Calculated properties

Calculations on C6H6N4O2 (space group P-1) (-1.5% biaxial strain in the (001) plane) with PET-OMAD-S+D3(BJ) (machine-learned potential) yield a mean atomic volume of 9 Å^3/atom. When unstrained C6H6N4O2 (P-1) is measured, the volume is 9.31 Å³/atom (153 K, diffraction).
Calculations on Na2HOCl (space group P2_1/m) with SevenNet-l3i5 (machine-learned potential) yield a mean atomic volume of 16 Å^3/atom.
Calculations on rocksalt hafnium nitride with r²SCAN yield a mean atomic volume of 12 Å^3/atom. As measured, it has a volume of 11.53 Å³/atom (diffraction).
With r²SCAN, we obtain for YWN3 (space group R3c) a mean atomic volume of 12 Å^3/atom.
With DFT-LDA, we obtain for InAl5P6 (space group C222) a mean atomic volume of 21 Å^3/atom.
With PBEsol+D3, we obtain for bromine trifluoride (space group Cmc2_1) a mean atomic volume of 15 Å^3/atom. Experiment gives it a volume of 16.07 Å³/atom (diffraction).
With r²SCAN, we obtain for Pd15TcSe32 (space group P1) (no spin) a mean atomic volume of 21 Å^3/atom.
With DFT-LDA, we obtain for MgIn3 (space group Pm-3m) a mean atomic volume of 23 Å^3/atom.
Calculations on Zn4STe3 (space group I-42m) with Stillinger-Weber (force field) yield a mean atomic volume of 26 Å^3/atom.
Calculations on La2Ni3Zn (space group Fmmm) with r²SCAN yield a mean atomic volume of 20 Å^3/atom.
Calculations on CsCl-type LaTl (space group Pm-3m) with r²SCAN yield a mean atomic volume of 31 Å^3/atom. In the lab, it shows a volume of 30.49 Å³/atom (diffraction).
Calculations on Al3B5N5As3 (space group P3m1) with r²SCAN+rVV10 yield a mean atomic volume of 11 Å^3/atom.